Simulation summary

1. RhPt3Bi4 (space group P2/m): DFT-r2SCAN calculated band gap Eg 0.0 eV
2. CaFeOS (space group Cmc21), on the lattice of CaCoOS: PBEsol+DMFT calculated band gap Eg 2.1 eV; vs measured: unstrained CaFeOS (polar hexagonal layered, CaZnOS type, P63mc): band gap 1.43 eV (powder, diffuse reflectance UV-visible spectroscopy)
3. monoclinic HoCuW₂O₈ (space group No. 13): DFT-HSE06 (remark: 4f levels left out) calculated band gap Eg 2.1 eV
4. Mn2Pd9Al (space group P4/mmm): DFT-r2SCAN calculated band gap Eg 0.0 eV
5. monoclinic C₉H₁₄ClN₃O₃ (space group No. 4): r²SCAN+rVV10 calculated band gap Eg 3.6 eV
6. monoclinic Tm₂Fe₂Si₂C (space group No. 12): DFT-r2SCAN (remark: 4f levels left out) calculated band gap Eg 0.0 eV
7. CuIn₀.₂₅B₀.₇₅Se₂ (space group No. 122), configurationally random alloy: DFT-HSE06 calculated band gap Eg 2.1 eV
8. rhombohedral Au₃AgSn₃ (space group No. 148): HSEsol calculated band gap Eg 0.0 eV
9. trigonal TaMoC (space group No. 164): DFT-PBEsol calculated band gap Eg 0.0 eV
10. tetragonal Pt₈B₃C (space group No. 123): DFT-PBEsol calculated band gap Eg 0.0 eV
11. rhombohedral Na₃Ag₃As₂ (space group No. 166), +3.6% [11̄00] uniaxial strain: DFT-r2SCAN calculated band gap Eg 0.5 eV
12. triclinic CaMn₂(P₂O₇)₂ (space group No. 1): DFT-HSE06 calculated band gap Eg 2.9 eV
13. rhombohedral Ag₂Nb₄O₁₁ (space group No. 161): DFT-HSE06 calculated band gap Eg 3.8 eV; vs measured: band gap 3.1 eV
14. trigonal K₃Pb₂PaO₆ (space group No. 164): DFT-HSE06 calculated band gap Eg 3.8 eV
15. monoclinic C₁₂H₈FeMoN₂O₄ (space group No. 11): DFT-HSE06 calculated band gap Eg 1.6 eV
16. Tb3Au3Sb4 (space group I-43d): DFT-HSE06 (remark: 4f levels left out) calculated band gap Eg 0.9 eV
17. monoclinic La₂Cu₂Te₃Se (space group No. 4): DFT-HSE06 calculated band gap Eg 1.1 eV
18. rhombohedral InBAs₂ (space group No. 160): SCAN calculated band gap Eg 0.0 eV
19. SnO2 (space group Ibam): DD-PBE0+SOC calculated band gap Eg 4.3 eV; vs measured: SnO2 (P42/mnm): band gap 3.6 eV (n-type)
20. monoclinic chromium(VI) oxide (space group No. 14): r²SCAN+rVV10 calculated band gap Eg 2.0 eV; vs measured: CrO3 (Ama2): band gap 2.0 eV
21. tetragonal La₄Nb₃VO₁₆ (space group No. 81): DD-RSH-CAM with spin-orbit coupling calculated band gap Eg 6.2 eV
22. tetragonal magnesium manganite (space group No. 141): GW (G0W0 from r²SCAN) calculated band gap Eg 2.8 eV
23. tetragonal Ca₂BeN₂ (space group No. 139): GW (G0W0 from r²SCAN) calculated band gap Eg 2.4 eV
24. 1T-hafnium disulphide (space group No. 164), 8 GPa: HSE06+D3 calculated band gap Eg 1.0 eV; vs measured: HfS2 (P-3m1) at ambient pressure: band gap 1.96 eV (indirect)
25. MnNb3(PO4)6 (space group P1): DFT-HSE06 calculated band gap Eg 3.0 eV
26. tetragonal HfWO₄ (space group No. 129): DFT (LDA) calculated band gap Eg 0.0 eV
27. orthorhombic Ba₄HgI₅ (space group No. 71): DFT-HSE06 calculated band gap Eg 0.5 eV
28. monoclinic C₁₂H₁₃NO (space group No. 4): r²SCAN+rVV10 calculated band gap Eg 2.0 eV
29. Rb4NaI5 (space group R-3m): DFT-HSE06 calculated band gap Eg 4.8 eV
30. orthorhombic LiSrSb (space group No. 62): DFT-HSE06 calculated band gap Eg 1.2 eV
31. rhombohedral MnPtO₃ (space group No. 148): PBEsol+DMFT calculated band gap Eg 2.1 eV
32. tetragonal CuAlSnSe₄ (space group No. 82), -2% isotropic strain within the (001) plane: DFT-PBEsol calculated band gap Eg 0.4 eV; vs measured: unstrained CuAlSnSe4 (tetragonal): band gap 1.9 eV